Computed values

formula; space group; system; theory; result; observed
Sc4Po3Te; Pm-3m; -; DFT-r2SCAN; "calculated density 7.093 g/cm3; average nearest-neighbor distance 3.013 Å; a-axis length 6.025 Å; ⟨dNN⟩ (Sc site, 6-fold coordination) 3.013 Å"; -
GeSeTe; Pmm2, orthorhombic; -; r²SCAN+rVV10; computed band-gap energy 0.00 eV; -
Sn6TeSe5; C2/m, monoclinic; -; r²SCAN+rVV10; "C11 93.9 GPa; C12 25.1 GPa; C13 40.9 GPa; C22 90.0 GPa; C23 40.5 GPa; C33 78.1 GPa"; -
IrSnTe4; P2/m, monoclinic; -; HSE06+D3(BJ); Debye characteristic temperature from elastic data 239.0 K; -
InAlPSb; R3m, rhombohedral; -; DFT-r2SCAN; average volume per atom 27.5 Å3/atom; -
C12H12FNO3; P-1, triclinic; -; r²SCAN+rVV10; "minimum H–N interatomic distance 1.03 Å; minimum C–H interatomic distance 1.08 Å; minimum C–O interatomic distance 1.22 Å; minimum C–N interatomic distance 1.33 Å; minimum C–F interatomic distance 1.35 Å; nearest-neighbour C–C distance 1.38 Å"; -
wurtz-kesterite Li2ZnSnS4; -; start: r²SCAN; GW (G₀W₀@r²SCAN); computed band-gap energy 3.99 eV; band gap = 2.87 eV (powder, diffuse reflectance)
Mn3ZnGa2; P4/mmm, tetragonal; -; DFT-r2SCAN; bulk modulus K 90 GPa; -